When MgPt$_{6}$Pd [Fm$\bar{3}$m, no. 225] is calculated with r2SCAN, the volume per atom is 15.1 Å3/atom.
We ran r2SCAN on Co$_{3}$Al$_{4}$ [R$\bar{3}$m, no. 166] and found that its volume per atom is 12.7 Å3/atom.
When HfZr$_{5}$C$_{6}$ [P6/mmm, no. 191] is calculated with SevenNet-0 (machine-learned potential), the volume per atom is 13.2 Å3/atom.
We ran r2SCAN on a random solid solution of Sr$_{0.9}$Ca$_{0.1}$MoO$_{4}$ [I4$_{1}$/a, no. 88] and found that its volume per atom is 14.5 Å3/atom.
We ran r2SCAN on KMnS2 [P-1] and found that its volume per atom is 22.0 Å3/atom.
We ran r2SCAN+D3(BJ)-ATM on MgY$_{2}$HfO$_{6}$ [R$\bar{3}$, no. 148] and found that its volume per atom is 12.4 Å3/atom.
We ran PET-OMat-S (machine-learned potential) on LiCoNiGe [F$\bar{4}$3m, no. 216] and found that its volume per atom is 11.2 Å3/atom.
We ran PET-OMAD-S (machine-learned potential) on PbCd$_{2}$Se$_{3}$ [P3m1, no. 156] and found that its volume per atom is 31.2 Å3/atom.
When CaZnSn [P63/mmc] is calculated with PET-OMAD-S (machine-learned potential), the volume per atom is 23.8 Å3/atom. In the lab, CaZnSn (P63mc) shows a volume of 23.86 Å³/atom (diffraction).
When Gd$_{6}$BeI$_{12}$ [R$\bar{3}$, no. 148] is calculated with r2SCAN, the volume per atom is 40.0 Å3/atom.
When Ba3SnTeS4 [Cmcm] is calculated with r2SCAN+rVV10, the volume per atom is 31.2 Å3/atom.
When Cs$_{2}$K$_{2}$ZnSb$_{2}$ [R$\bar{3}$m, no. 166] is calculated with r2SCAN+rVV10, the volume per atom is 47.2 Å3/atom.